Simulation summary

Within rVV10, ordered ReS1.5Te0.5 (Pm, No. 6) (remark: without LO-TO splitting) is found to have an ω_max(Γ) of 376 cm⁻¹.

Migration of the Re_{Al}–V_{Al} pair in fcc aluminum was studied in r2SCAN meta-GGA (remark: The lowest form has the vacancy as far from the guest as the definition allows, so they may repel, and be kept together only by the definition), where its ΔE_m for 3D migration equals 2.80 eV, its highest saddle-point energy for solute jumps equals 2.80 eV, its Q_d equals 3.54 eV, its energy of vacancy formation equals 0.79 eV and its E_b (solute–vacancy, positive = attractive) equals 0.05 eV.

Within HSE06 hybrid DFT, K2LiBe2F7 (P-421m, No. 113) is found to have a calculated E_gap of 9.51 eV.

Within r2SCAN + SOC, KBa2AcO4 (P2/m) is found to have an energy separation of the spin-split valence bands of 0.00 meV, a valence-band spin-splitting coefficient α of 0.00 eV Å, a CB spin splitting of 0.00 meV and a linear spin-splitting coefficient of the conduction band of 0.00 eV Å.

Within HSE06 hybrid DFT, gallium dichloride (Pnna, No. 52) is found to have a calculated E_gap of 4.55 eV.

Within r2SCAN meta-GGA, CuMg30AlO32 (P4/mmm, No. 123) (at 600 K) is found to have a cubic anharmonic force as a percentage of the harmonic force at classical thermal displacements of 17 and a four-phonon share of heat-carrying phonon scattering in per cent of 12.

Within MS1, CrTi2HfC2N2 (Cm, No. 8) (Cm order with 42% unlike pairs) (remark: doubtful: it includes the strain energy of another functional's geometry) is found to have an energy per atom referenced to the Cm-ordered phase with 29% unlike pairs of -15.71 meV per atom.

C15H13ClN2O (P21, No. 4) was studied in r2SCAN + SOC, where its r2SCAN band gap with spin-orbit coupling equals 3.38 eV.

Within r2SCAN+rVV10, a randomly mixed alloy of As2S2.25O0.75 (P21/c, No. 14) (remark: The cell didn't keep the structure that is given, since its atoms lie 0.36 Å (rms) from their sites, so its values are those of a distorted form) is found to have an average As–S bond length of 2.27 angstrom and an average As–O bond length of 1.81 angstrom.

MgHgZnS3 (P3m1, No. 156) was studied in DFT-LDA, where its harmonic average of the effective mass of holes over crystal directions equals 0.350 m₀.

Within DD-RSH-CAM, Ti on Zn's site in zinc-blende ZnSe (F-43m) is found to have a structural relaxation energy after a defect of charge 0 captures a hole of 0.35 eV and a mean phonon energy of the q → q + 1 hole-capture transition with q = 0 of 26 meV.

barium hexatitanate (P-1, No. 2) was studied in r2SCAN meta-GGA, where its formation energy relative to the convex hull equals 1 meV per atom, its atomisation energy per atom equals 6.72 eV atom⁻¹ and its density equals 4.56 g/cm^3.

Ag3SnBr2F6 (C2/m, No. 12) was studied in HSE06 hybrid DFT, where its largest absolute integrated magnetization in any Ag atomic sphere equals 0.35 Bohr magnetons and its largest absolute integrated magnetization in any Br atomic sphere equals 0.14 Bohr magnetons.

Within HSE06+D3, orthorhombic silicon disulfide (Ibam, No. 72) (+1% uniaxial strain along [001]) is found to have a cell volume per atom of 26.3 Å^3/atom. Experiment gives unstrained SiS2 (Ibam) a volume of 24.96 Å³/atom (diffraction).

Within HSE06 hybrid DFT, Li4MoO5 (P-1, No. 2) is found to have a calculated lowest direct bandgap of 4.25 eV and a calculated band gap including spin-orbit coupling of 4.20 eV.

Within strained cells' stresses (r2SCAN), MgGeAs2 (I-42d) is found to have a longitudinal (P-wave) modulus fed into AMSET of 99 GPa.

Zr3PtS8 (P-3m1, No. 164) was studied in r2SCAN+D3(BJ), where its ΔH_f equals -1.52 eV atom⁻¹.

Sr2Mg4InGe3 (P-4m2, No. 115) was studied in r2SCAN meta-GGA, where its In 5s orbital occupancy per atom equals 1.5, its mean energy of the filled indium 5s states measured from the Fermi level equals -5.30 eV, its In 5p orbital occupancy per atom equals 2.8, its mean energy of the filled indium 5p states measured from the Fermi level equals -2.18 eV, its Ge 4s orbital occupancy per atom equals 1.7 and its mean energy of the filled germanium 4s states measured from the Fermi level equals -8.18 eV.

RbTaBr6 (R-3m, No. 166) (on the lattice of RbTaCl6) was studied in HSE06 hybrid DFT, where its m_e* equals 1.10 m₀.

La6GeSb5 (C2/m, No. 12) was studied in r2SCAN+rVV10, where its Fermi-level DOS projected onto La 5d orbitals (per eV per La atom) equals 0.28, its Fermi-level DOS projected onto La 4f orbitals (per eV per La atom) equals 0.092, its Fermi-level DOS projected onto Ge 4s orbitals (per eV per Ge atom) equals 0.002, its Fermi-level DOS projected onto Ge 4p orbitals (per eV per Ge atom) equals 1.79, its Fermi-level DOS projected onto Sb 5s orbitals (per eV per Sb atom) equals 0.003 and its Fermi-level DOS projected onto Sb 5p orbitals (per eV per Sb atom) equals 0.42.

The neutral Pd vacancy (11-fold site) in Pd8As2P (P-1, No. 2) (33-atom cell) was studied in r2SCAN meta-GGA, where its density of states within about 0.4 eV of the Fermi energy equals 0.345 states/eV per atom.

Y5Cu2Sn (I4/mcm, No. 140) was studied in r2SCAN meta-GGA, where its Sn quadrupolar asymmetry parameter η_Q equals 0.00.

Within r2SCAN with HSE06 band edges, a Ge-on-Zr antisite defect in ZrGe2O6 (C2/c, No. 15) (in the growth that favours it most) is found to have a defect formation enthalpy with the Fermi energy at midgap of 0.86 eV.

an I-42d CuGaSe2(110)/Fd-3m Ge(110) heterostructure was studied in r2SCAN+rVV10 with HSE06 band edges, where its VBM of CuGaSe2 relative to Ge equals -0.87 eV. When the interface of Ge with CuGaSe2 is measured, the valence band offset is 0.62 eV (Ge's edge is the higher, amorphous Ge on fractured CuGaSe2, photoemission).